Computed values

compound; symmetry; system; functional; remark; result; observed
Sr₄RhAg₃; R3̄m; -; PET-OMat-S (machine-learned potential); -; "Voigt–Reuss–Hill shear modulus 15.52 GPa; Young's modulus E in the Hill approximation 40.41 GPa; C11 53.77 GPa; C12 25.42 GPa; C13 21.67 GPa; C33 60.55 GPa"; -
AgBiP₂Se₆; R3̄; -; HSE; -; "theoretical minimum vertical gap between the valence and conduction bands 2.06 eV; theoretical energy gap including spin-orbit interaction 1.59 eV; theoretical SOC-corrected minimum direct gap 1.59 eV"; smallest direct gap = 1.67 eV (at 20 K, by thermoreflectance, on a thin flake), band gap = 1.44 eV (single crystal, optical transmission)
YAuO₃; Pbcm; -; r²SCAN; -; theoretical energy gap 2.5 eV; -
Li₂CuSiS₄; Pmn2₁; -; r2SCAN shifted to the HSE06 gap; -; "theoretical absorption onset energy minus bandgap 0.05 eV; direct optical absorption onset E_onset at 10 μm⁻¹ 1.32 eV; direct contribution to the absorption coefficient at 589 nm 14 per μm; limiting efficiency of a 0.5-micrometre-thick solar cell based on the direct absorption spectrum 31.3 %"; -
AlIn₃P₃Sb; Pm; -2.4% uniaxial strain along [100]; GGA-PBEsol; -; cell volume per atom 26 Å3/atom; -
potassium zinc fluoride (110)/silicon(100) junction, fit 4; -; -; r2SCAN+rVV10; -; shortest film–substrate distance 1.77 Å; -
Y₅Ru₂O₁₂; C2/m; -; r²SCAN; -; "B/G ratio 2.17; longitudinal wave velocity 7.01 km s⁻¹; transverse speed of sound 3.75 km s⁻¹; Debye-averaged speed of sound 4.19 km s⁻¹; ΘD 530 K; minimum lattice thermal conductivity 1.5 W/(m K)"; -
Mg₂SeBr₂; R3̄m; -; r2SCAN+rVV10; -; "nearest-neighbour bond length d(Mg–Br) 2.67 Å; nearest-neighbour bond length d(Mg–Se) 2.73 Å"; -
KB₂₁H₁₈; C2; electron carriers; HSE06 + SOC; -; "Seebeck coefficient at 900 K and a carrier concentration of 1e+18 cm⁻³ -759 μV K⁻¹; Seebeck coefficient at 900 K and a carrier concentration of 1e+19 cm⁻³ -561 μV K⁻¹; Seebeck coefficient at 900 K and a carrier concentration of 1e+20 cm⁻³ -362 μV K⁻¹; Seebeck coefficient at 900 K and a carrier concentration of 1e+21 cm⁻³ -161 μV K⁻¹"; -
Mg7Zn3; C2/m; -; r²SCAN; -; "interband ε2 at 3 eV 4.6; interband ε2 at 5 eV 0.91"; -
Ta₃S₅; P1; hole-type charge carriers; r2SCAN + SOC; The undoped crystal's own electrons and holes change the coefficient by 10 μV/K or more up to 10²⁰ per cm³ at 300 K, up to 10²⁰ at 600 K and up to 10²⁰ at 900 K, and the second set's often at heavier doping and lower temperature too. Those values hang on the overlap, and on giving electrons and holes the same relaxation time. r2SCAN can close a real gap. HSE06 gives these bands no gap; "Seebeck coefficient at 900 K and a carrier concentration of 1e+18 cm⁻³ 47 μV K⁻¹; Seebeck coefficient at 900 K and a carrier concentration of 1e+19 cm⁻³ 49 μV K⁻¹; Seebeck coefficient at 900 K and a carrier concentration of 1e+20 cm⁻³ 65 μV K⁻¹; Seebeck coefficient at 900 K and a carrier concentration of 1e+21 cm⁻³ 83 μV K⁻¹"; -
tricalcium tungstate; R3̄; at 600 K; r²SCAN; -; "median mean free path Λ of thermal energy carriers 25 nm; thermal-conductivity-weighted median phonon group velocity 3.0 km s⁻¹; median τ of heat-carrying phonons 8.1 ps"; -
SrTaAsO₆; P312; at 300 K; r²SCAN; -; "cubic anharmonic force as a percentage of the harmonic force at classical thermal displacements 13; percent 4-phonon contribution to τ⁻¹ of heat-carrying phonons 6; percentage contribution of tunneling to thermal conductivity 4"; -
B2 PdIn; -; hydrogen at an interstitial site; r²SCAN; -; "interstitial hydrogen binding energy -0.84 eV; excess volume of the cell with one added H atom over the pristine cell 4.7 Å^3"; -
aluminum antimonide; -; +0.75% shear strain between [110] and [001]; GGA-PBEsol; -; lowest zone-centre optic mode frequency (negative when imaginary) 311.6 cm-1; -
HgSnS; P21/m; -; HSE06 + SOC; -; "Seebeck coefficient along the most conductive principal axis at 300 K without doping 81 μV K⁻¹; Seebeck coefficient along the most conductive principal axis at 600 K without doping 97 μV K⁻¹; Seebeck coefficient along the most conductive principal axis at 900 K without doping 83 μV K⁻¹; Seebeck coefficient α without doping (second most conductive axis, T = 300 K) -20 μV K⁻¹; Seebeck coefficient α without doping (second most conductive axis, T = 600 K) -56 μV K⁻¹; Seebeck coefficient α without doping (second most conductive axis, T = 900 K) -87 μV K⁻¹"; -